DFT results

Task: estimate the HSE06 result for AsPZn (Pna2_1, no. 33).
Answer: theoretical min. direct gap 2.13 eV

Q: What does HSE06 give for enargite-type Cu3PS4?
A: The theoretical min. direct gap is 2.34 eV.

Task: estimate the r2SCAN+U result for Al2Li5Mo3O10 (Cmc2_1, no. 36).
Answer: theoretical min. direct gap 2.41 eV

Task: estimate the PBE result for I2OTa (C2/m, no. 12).
Answer: theoretical min. direct gap 0.95 eV

Task: estimate the r2SCAN result for trirutile Cr2MoO6.
Answer: theoretical min. direct gap 0.86 eV

Q: What does HSE06 give for CuAu-ordered InGaP2 (P-4m2)?
A: The theoretical min. direct gap is 1.82 eV.
Experimentally, InGaP2 (alloy, F-43m) has a band gap of 1.9 eV (295 K).

Q: What does r2SCAN+rVV10 give for MoO6W (P2_1, no. 4)?
A: The theoretical min. direct gap is 2.27 eV.

Task: estimate the PBEsol result for NdVO4 (I41/amd) (remark: 4f levels left out).
Answer: theoretical min. direct gap 2.97 eV
In experiments on it, the optical gap is 3.72 eV (at room temperature, by reflectance and optical absorption, on a single crystal).

Q: What does HSE06 give for TlLaTeO6 (P312)?
A: The theoretical min. direct gap is 3.79 eV.

Q: What does HSE06 give for Cu3Se3TaTe (R3m, no. 160)?
A: The theoretical min. direct gap is 2.78 eV.

Q: What does PBE give for SSn2Te (Pmn2_1, no. 31)?
A: The theoretical min. direct gap is 0.82 eV.

Task: estimate the r2SCAN+rVV10 result for B3KP4 (P-42_1m, no. 113).
Answer: theoretical min. direct gap 2.21 eV